First-principles data

crystal	symmetry	system	lab value	functional	remark	result
Sn2Cd2Sb3As	C2	at 600 K	-	r²SCAN+rVV10	-	κph 2.0 W/(m·K); κL (isotopically pure) 2.0 W/(m·K); κL at 100 nm grain size 1.2 W/(m·K); lattice heat diffusivity 1.5 mm²/s; constant-volume volumetric heat capacity ρc_v 1.26 MJ/(m³ K); specific-heat-weighted anharmonic phonon linewidth in percent of frequency 4.8
SnSc2K2S6	C2/m	at 300 K	-	r²SCAN+rVV10	-	κph 2.6 W/(m·K); κL (isotopically pure) 2.6 W/(m·K); κL at 100 nm grain size 1.9 W/(m·K); lattice heat diffusivity 1.7 mm²/s; constant-volume volumetric heat capacity ρc_v 1.54 MJ/(m³ K); specific-heat-weighted anharmonic phonon linewidth in percent of frequency 2.2
Tl6TeO12	R-3	at 300 K	-	r2SCAN	-	κph 2.8 W/(m·K); κL (isotopically pure) 2.8 W/(m·K); κL at 100 nm grain size 1.9 W/(m·K); lattice heat diffusivity 1.1 mm²/s; constant-volume volumetric heat capacity ρc_v 2.49 MJ/(m³ K); specific-heat-weighted anharmonic phonon linewidth in percent of frequency 3.5
CaMg2AsP	P3m1	at 600 K	-	r2SCAN	-	κph 2.8 W/(m·K); κL (isotopically pure) 2.9 W/(m·K); κL at 100 nm grain size 2.3 W/(m·K); lattice heat diffusivity 1.6 mm²/s; constant-volume volumetric heat capacity ρc_v 1.80 MJ/(m³ K); specific-heat-weighted anharmonic phonon linewidth in percent of frequency 2.6
RbMgI3	Pnma	at 300 K	-	r²SCAN+rVV10	-	phononic part of the thermal conductivity for heat flow along the crystallographic a axis 0.54 W/(m·K); b-direction phonon thermal conductivity kph 1.0 W/(m·K); LTC along the c-axis 0.42 W/(m·K)
MnSeO4	Pnma	at 300 K	-	r²SCAN+U	-	phononic part of the thermal conductivity for heat flow along the crystallographic a axis 2.0 W/(m·K); b-direction phonon thermal conductivity kph 1.7 W/(m·K); LTC along the c-axis 1.5 W/(m·K)
GaS	R3m	at 300 K	GaS (P63/mmc): thermal conductivity 10 W/(m K) (single crystal, in the basal plane, 295 K, steady-state heat flow)	r²SCAN+rVV10	-	κph 27 W/(m·K); κL (isotopically pure) 29 W/(m·K); κL at 100 nm grain size 12 W/(m·K); lattice heat diffusivity 16 mm²/s; constant-volume volumetric heat capacity ρc_v 1.72 MJ/(m³ K); specific-heat-weighted anharmonic phonon linewidth in percent of frequency 0.47
Pd6DyNaO8	Pm-3	at 300 K	-	r2SCAN	-	κph 12 W/(m·K); κL (isotopically pure) 12 W/(m·K); κL at 100 nm grain size 6.9 W/(m·K); lattice heat diffusivity 4.2 mm²/s; constant-volume volumetric heat capacity ρc_v 2.78 MJ/(m³ K); specific-heat-weighted anharmonic phonon linewidth in percent of frequency 1.4
NiKAsO4	R-3	at 600 K	-	r²SCAN+U	-	phononic part of the thermal conductivity for heat flow along the crystallographic a axis 2.9 W/(m·K); b-direction phonon thermal conductivity kph 2.9 W/(m·K); LTC along the c-axis 1.4 W/(m·K)
Sn2Mg6Si	Immm	at 300 K	-	r2SCAN	-	phononic part of the thermal conductivity for heat flow along the crystallographic a axis 5.2 W/(m·K); b-direction phonon thermal conductivity kph 4.8 W/(m·K); LTC along the c-axis 4.5 W/(m·K)
geikielite (MgTiO3)	R-3	at 300 K	thermal conductivity 7.53 W/(m K) (commercial dielectric ceramic grade), thermal conductivity 6.7 W/(m K) (ceramic, 298 K, 1.7% porosity)	r2SCAN	-	phononic part of the thermal conductivity for heat flow along the crystallographic a axis 12 W/(m·K); b-direction phonon thermal conductivity kph 12 W/(m·K); LTC along the c-axis 11 W/(m·K)
hematite (Fe2O3)	-	at 600 K	-	r²SCAN+U	-	phononic part of the thermal conductivity for heat flow along the crystallographic a axis 6.5 W/(m·K); b-direction phonon thermal conductivity kph 6.5 W/(m·K); LTC along the c-axis 6.9 W/(m·K)
tetragonal Mo5Si3	-	at 600 K	-	r2SCAN	metallic, and in good metals electrons carry most of the heat; by r2SCAN, their part is 17 W/(m K) at 300 K; the lattice part leaves out scattering by electrons, so may be too high	phononic part of the thermal conductivity for heat flow along the crystallographic a axis 7.0 W/(m·K); b-direction phonon thermal conductivity kph 7.0 W/(m·K); LTC along the c-axis 8.8 W/(m·K)
Sr4LaO10B3	Cm	at 300 K	-	r2SCAN	-	κph 1.3 W/(m·K); κL (isotopically pure) 1.3 W/(m·K); κL at 100 nm grain size 1.2 W/(m·K); lattice heat diffusivity 0.64 mm²/s; constant-volume volumetric heat capacity ρc_v 2.03 MJ/(m³ K)
CoRb2F6	Fm-3m	at 300 K	-	r²SCAN+U	-	κph 1.4 W/(m·K); κL (isotopically pure) 1.4 W/(m·K); κL at 100 nm grain size 1.3 W/(m·K); lattice heat diffusivity 0.69 mm²/s; constant-volume volumetric heat capacity ρc_v 2.10 MJ/(m³ K); specific-heat-weighted anharmonic phonon linewidth in percent of frequency 5.9
Mo2GdCsO8	P2/c	at 300 K	-	r2SCAN	-	phononic part of the thermal conductivity for heat flow along the crystallographic a axis 0.50 W/(m·K); b-direction phonon thermal conductivity kph 1.2 W/(m·K); LTC along the c-axis 1.6 W/(m·K)